Simulation summary

In experiments on TaN (P6/mmm), the volume is 11.31 Å³/atom (diffraction). When delta-TaN (space group Fm-3m) is calculated with PET-OMat-S (machine-learned potential), the mean atomic volume is 10.8 Å^3/atom. We ran r²SCAN+SOC on Rb4BrClF2 (space group Imma) and found that its valence-band spin splitting Δv is 0.00 meV, its coefficient α of the SOC-induced valence-band spin splitting is 0.00 eV Å, its CB spin splitting is 0.00 meV and its conduction-band spin-splitting coefficient α is 0.00 eV Å. When LaPd2Zn (space group Pnma) is calculated with r2SCAN, the occupation n_5d per La atom is 2.2, the mean energy of the filled lanthanum 5d states measured from the Fermi level is -2.53 eV, the occupation n_4f per La atom is 0.2, the mean energy of the filled lanthanum 4f states measured from the Fermi level is -2.21 eV, the occupation n_4d per Pd atom is 9.4 and the mean energy of the filled palladium 4d states measured from the Fermi level is -3.10 eV. We ran LDA on CoNiGeSi3 (space group R3m) and found that its density of states N(E) averaged over approximately EF ± 0.2 eV is 0.193 states/eV per atom.